DFT results

RhPSe in Pca2$_{1}$ was studied in DFT (r2SCAN), where its E(VB) − E(VB−1) equals 0.05 eV.
Within PET-MAD-S 1.6 (machine-learned potential), ordered In$_{0.4}$Al$_{0.6}$As$_{0.2}$Sb$_{0.8}$ in R3m is found to have a Hill shear modulus of 24.50 GPa, an E$_{Hill}$ of 63.10 GPa, an elastic stiffness coefficient c$_{11}$ of 87.13 GPa, an elastic stiffness coefficient c$_{12}$ of 33.03 GPa, an elastic stiffness coefficient c$_{13}$ of 27.53 GPa and an elastic stiffness coefficient c$_{33}$ of 95.03 GPa.
Within DFT (r2SCAN), intermetallic AgInSn in P1 is found to have a reflectivity for light of wavelength 450 nm of 75 %, a reflectivity for light of wavelength 550 nm of 76 %, a reflectivity for light of wavelength 633 nm of 75 % and a reflectivity for light of wavelength 650 nm of 76 %.
Sc$_{3}$NSe in Cmcm was studied in DFT (r2SCAN), where its ε$_{2}$ at 3 eV excluding the intraband (Drude) term equals 6.3 and its ε$_{2}$ at 5 eV excluding the intraband (Drude) term equals 7.3.
intermetallic TiMo$_{2}$ in Fmmm was studied in DFT (r2SCAN), where its density of states within about 0.2 eV of the Fermi energy equals 0.956 states/eV per atom, its average v$_{F}$ equals 4.814 10⁵ m/s, its Hill shear modulus equals 81.50 GPa, its E$_{Hill}$ equals 216.2 GPa, its Hill-averaged Poisson ratio equals 0.327 and its polycrystalline longitudinal sound velocity equals 6.143 km/s.
Within DFT (r2SCAN), intermetallic Au$_{8}$ZnAl$_{2}$ in C2/m is found to have an absorption cross section per particle volume (C$_{abs}$/V) for a small sphere immersed in water, 400 to 700 nm of 14 μm²/μm³ and an absorption cross section per particle volume (C$_{abs}$/V) for a small sphere immersed in water, 700 to 1350 nm of 2.9 μm²/μm³.
Within r2SCAN+rVV10 with HSE06 band edges, H at an interstitial site (H$_{\mathrm{i}}$) in Bi$_{3}$O$_{2}$S$_{3}$ in I4/mmm (in the growth regime where the defect forms most readily) is found to have a defect formation energy at mid-gap of 0.81 eV.
Within r2SCAN+rVV10, C$_{24}$H$_{24}$FeN$_{6}$O$_{2}$Se$_{2}$ in P$\bar{1}$ is found to have an electric field gradient V$_{zz}$ at Fe of 16.3 ×10²¹ V/m², an asymmetry parameter of the electric field gradient at Fe of 0.34, an electric field gradient V$_{zz}$ at O of -15.2 ×10²¹ V/m², an asymmetry parameter of the electric field gradient at O of 0.97, an O NQCC (absolute value) of 9.40 MHz and a frequency of the uppermost O NQR line of 2.50 MHz.
Within DFT (r2SCAN), the nickel gallium silicide NiGaSi in F$\bar{4}$3m is found to have a CIE L* of 65, a CIE 1976 a* coordinate of 6, a color parameter b* of -22 and a CIELAB chroma of 23.
Sc3CoAl4 in Im-3m was studied in DFT (LDA), where its E$_{form}$ equals -0.28 eV atom⁻¹.
Within DFT (r2SCAN), SrNpO4 in C2/m is found to have an absolute value of the spin moment μ$_{S}$ at the Np site (SOC included) of 0.89 Bohr magnetons and a net μ$_{spin}$ (SOC) of 0.94 μB per formula unit.
Within DFT (r2SCAN), Zr2RuPtBi2 in I-42d is found to have an incompressibility of 135 GPa.
the barium platinum copper antimonide Ba$_{2}$PtCuSb$_{2}$ in P$\bar{6}$m2 was studied in TPSS (remark: doubtful: it includes the strain energy of another functional's geometry), where its E$_{form}$ equals -0.82 eV atom⁻¹.
A substitutionally disordered alloy of Sr$_{0.3}$Ba$_{2.7}$V$_{2}$O$_{8}$ in R$\bar{3}$m was studied in hybrid DFT (HSE06), where its computed band gap in the presence of spin-orbit coupling equals 5.36 eV, its computed smallest direct band-gap energy E$_{g}$,dir equals 5.60 eV and its computed E$_{g}$ bowing factor equals 0.06 eV.
Within DFT (r2SCAN), intermetallic AgIr$_{7}$ in P4/mmm (-1.5% (110) biaxial strain, out-of-plane dimension fixed) is found to have a density of states within about 0.2 eV of the Fermi energy of 0.809 states/eV per atom, a strain-induced change in total energy of 14.65 meV per atom and a ⟨σ$_{∥}$⟩ (tension positive) of -11.30 GPa.
Within hybrid DFT (HSE06), the Sr vacancy (VSr) in strontium tin oxide Sr$_{6}$SnO$_{8}$ in Fm$\bar{3}$m is found to have a double acceptor level (-2/-1) above E$_{v}$ of 1.15 eV and a double acceptor level (-2/-1) below E$_{c}$ of 2.82 eV.
glassy Hf$_{0.82}$Zr$_{0.1}$La$_{0.08}$O$_{0.94}$N$_{0.68}$ was studied in r2SCAN+rVV10 (remark: a learned potential made the glass; this method failed its lab check; its conductivities tend to be low), where its vibrational thermal conductivity at 600 K in the Allen–Feldman model equals 0.928 W m-1 K-1.
Te$_{2}$Se in R3m was studied in rev-vdW-DF2, where its computed minimum direct band gap equals 0.599 eV.
AlTlGeO$_{4}$ in P31c was studied in DFT (r2SCAN), where its mean Bader effective charge Q$_{B}$ of Tl equals 0.80 e, its mean Bader effective charge Q$_{B}$ of Al equals 2.58 e, its mean Bader effective charge Q$_{B}$ of Ge equals 2.53 e and its mean Bader effective charge Q$_{B}$ of O equals -1.48 e.
Ti6Zn5Al in Cmmm was studied in DFT (r2SCAN), where its CIE L* equals 79, its CIE 1976 a* coordinate equals 1, its color parameter b* equals 1 and its CIELAB chroma equals 2.
CsCrN$_{6}$H$_{18}$Cl$_{4}$O$_{8}$ in R$\bar{3}$ was studied in r2SCAN+U+rVV10, where its effective density of states in the valence band at 300 K equals 1.2e+21 cm⁻³, its separation of the two highest valence bands in the VBM spin channel equals 0.00 eV and its absolute VBM↑–VBM↓ separation equals 0.19 eV.
Within r2SCAN+rVV10, Cu$_{5}$(NH$_{3}$)$_{4}$(CN)$_{6}$ in P2$_{1}$/c is found to have a K/μ of 4.26, a speed of sound (longitudinal) of 4.03 km/s, a v$_{t}$ of 1.70 km/s, an average sound velocity of 1.93 km/s, a Debye temperature (Θ$_{D}$) of 263 K and a κ$_{L}$,min of 0.87 W m-1 K-1.
W2IrPt in Cmmm was studied in WC, where its density of states within about 0.2 eV of the Fermi energy equals 0.601 states/eV per atom and its average v$_{F}$ equals 4.741 10⁵ m/s.
HgTl$_{2}$SiSe$_{4}$ in I$\bar{4}$2m was studied in r2SCAN+rVV10 and r2SCAN, where its frequency of the strongest Raman-active phonon equals 113 cm-1, its Raman peak area percent (strongest line) equals 44, its scattering efficiency of the most intense Raman band equals 4300 ×10⁻⁹ per cm per sr, its Raman efficiency (total) equals 10000 ×10⁻⁹ per cm per sr and its average high-frequency dielectric constant ε$_{∞}$ equals 8.63.
AlRbP$_{2}$Se$_{7}$ in C2 was studied in r2SCAN+rVV10, where its energy above the hull (EAH) equals 2 meV per atom, its E$_{coh}$ equals 3.33 eV atom⁻¹ and its density equals 3.96 g/cm^3.
Within DFT-PBEsol, CoAu7 in Fm-3m (remark: not the ground state; doubtful) is found to have a density of states within about 0.2 eV of the Fermi energy of 0.822 states/eV per atom.
Experimentally, NbN (Fm-3m) has a volume of 10.50 Å³/atom (diffraction). epsilon-niobium nitride in P6$_{3}$/mmc was studied in DFT (r2SCAN), where its volume equals 10.8 A^3/atom.
Within r2SCAN+D3(BJ), Bi4Te3S3 in Pmn21 is found to have a density of 6.960 g/cm^3, an average nearest-neighbour interatomic distance of 2.758 Å, an a of 4.167 Å, a b of 13.02 Å, a unit-cell parameter c of 11.57 Å and a mean nearest-neighbour distance of S of 2.659 Å.
A dilute Cu dopant in ordered Zr$_{0.5}$Ti$_{0.5}$B$_{2}$ in P6/mmm was studied in DFT (r2SCAN), where its enthalpy of solution of Cu equals 1.37 eV, its enthalpy of dissolution per Cu atom at saturation equals 1.37 eV, its Cu impurity relaxation volume Ω$_{rel}$ equals -2.9 Å³ and its ΔH$_{sol}$(saturation) − ΔH$_{sol}$(elemental reference) equals 0.00 eV.
the silver cadmium gallium telluride AgCdGaTe$_{3}$ in Cm was studied in QSGW, where its computed VBM–CBM gap equals 1.19 eV.
Within r2SCAN+rVV10, K2TiBr4F2 in C2/m is found to have an energy above the hull (EAH) of 40 meV per atom, an E$_{coh}$ of 3.87 eV atom⁻¹ and a density of 3.56 g/cm^3.
Within DFT (r2SCAN), Cu2F5 in C2/c (at 300 K) is found to have a median mean free path (MFP) of heat-conducting phonons of 19 nm, a median velocity of the phonons responsible for heat conduction of 2.7 km/s and a median τ$_{ph}$ (heat carriers) of 6.3 ps.